HfTi5In6 in Immm | DFT (r2SCAN) | mean net atomic charge of Hf from Bader analysis 0.80 e | mean net atomic charge of Ti from Bader analysis 0.87 e | mean net atomic charge of In from Bader analysis -0.86 e
Cs2Pb2I2Cl3Br in Amm2 | DFT (r2SCAN) | ⟨ε∞⟩ 4.158 | direction-averaged n(0) 2.039
BaAg4Zn2 in I4/mmm | DFT (r2SCAN) | occupation n_5p per Ba atom 6.0 | centroid of the occupied Ba 5p PDOS (EF = 0) -13.73 eV | occupation n_4d per Ag atom 9.9 | centroid of the occupied Ag 4d PDOS (EF = 0) -5.04 eV | occupation n_3d per Zn atom 10 | centroid of the occupied Zn 3d PDOS (EF = 0) -7.42 eV
Ta2Te3 in P21/m | r2SCAN+rVV10 | CIELAB lightness L* 67 | color coordinate a* 4 | b* value 0.00 | CIELAB chroma C* 4
2H-tungsten disulfide in P63/mmc, S vacancy next to Ta incorporated on the W sublattice (VS–TaW) | hybrid DFT (HSE06) | Eb (Fermi energy at the valence band edge, energy cost of separating the pair) 0.07 eV | Eb (Fermi energy at mid-gap, energy cost of separating the pair) 0.07 eV | Eb (Fermi energy at the conduction band edge, energy cost of separating the pair) -0.34 eV | Eb (neutral pair from neutral constituents, energy cost of separating the pair) 0.07 eV
AgBC4N4 (silver tetracyanoborate) in P-43m | DFT (r2SCAN) | occupation n_4d per Ag atom 9.8 | DOS-weighted average of E − E_VBM over occupied Ag 4d states -0.69 eV | occupation n_2p per B atom 2.3 | DOS-weighted average of E − E_VBM over occupied B 2p states -6.71 eV | occupation n_2p per C atom 2.5 | DOS-weighted average of E − E_VBM over occupied C 2p states -4.07 eV
Ti2GaN MAX phase | PBEsol+DMFT at 600 K | percentage of magnetic-ion-derived states at the poorer edge of the DMFT gap Eg, reported as 0 if Eg is zero or set by a wide band 0.00 %
CaFe2O4-type NaRh2O4 | DFT (r2SCAN) | R at λ = 450 nm 30 % | R at λ = 550 nm 26 % | R at λ = 633 nm 22 % | R at λ = 650 nm 21 %
CeHf7O16 in P1, conduction electrons | r2SCAN with spin–orbit coupling (remark: The undoped crystal's own electrons and holes change the coefficient by 10 μV/K or more up to 10¹⁸ per cm³ at 900 K, and the second set's often at heavier doping and lower temperature too. Those values hang on the gap, and on giving electrons and holes the same relaxation time. r2SCAN usually makes a gap too narrow. HSE06 gives these bands a gap of 3.56 eV; The electrons are so heavy that they may hop rather than move in bands, which the calculation assumes) | maximum PF/τ at room temperature 0.073 ×10¹⁰ W/(m K² s) | maximum PF/τ at 600 K 0.065 ×10¹⁰ W/(m K² s) | maximum PF/τ at 900 K 0.079 ×10¹⁰ W/(m K² s)
BaZnTe2O7 in Ama2, under biaxial strain of -3% in the (001) plane | DFT (PBEsol) | min. optical phonon freq. at Γ (imag. as negative) 30.65 cm-1
ErCuAs2 in P4/nmm | DFT (r2SCAN) | Er 5d PDOS at EF (states/eV/Er atom) 0.13 | Cu 3d PDOS at EF (states/eV/Cu atom) 0.096 | As 4s PDOS at EF (states/eV/As atom) 0.023 | As 4p PDOS at EF (states/eV/As atom) 0.23
WMoO6 in R3m | hybrid DFT (HSE06) | ion-clamped dielectric constant 4.75 | refractive index 2.18 | birefringence 0.209 | normal-incidence reflectivity from ε∞ 0.138 | high-frequency polarizability α∞ 14.9 Å³ per formula unit
UPdIn in P-62m | DFT (r2SCAN) | largest local spin moment inside an integration sphere 2.52 Bohr magnetons; vs experiment: ordered moment 1.5 μB (for U)
Bi2Se3O10(110) [C2/c]/Se(10-10) [P3121] heterojunction | r2SCAN+rVV10 with HSE06 band edges | VBO (film relative to the substrate) -2.09 eV
HfNb2Se6 in C2/m, sheet, 2 layers | r2SCAN+D3(BJ) | energy of cleavage 0.5 J/m²
La3Mn2N6 in I4/mmm | DFT (r2SCAN) | occupation n_5d per La atom 1.4 | centroid of the occupied La 5d PDOS (EF = 0) -2.72 eV | occupation n_4f per La atom 0.2 | centroid of the occupied La 4f PDOS (EF = 0) -1.69 eV | occupation n_3d per Mn atom 5.1 | centroid of the occupied Mn 3d PDOS (EF = 0) -3.21 eV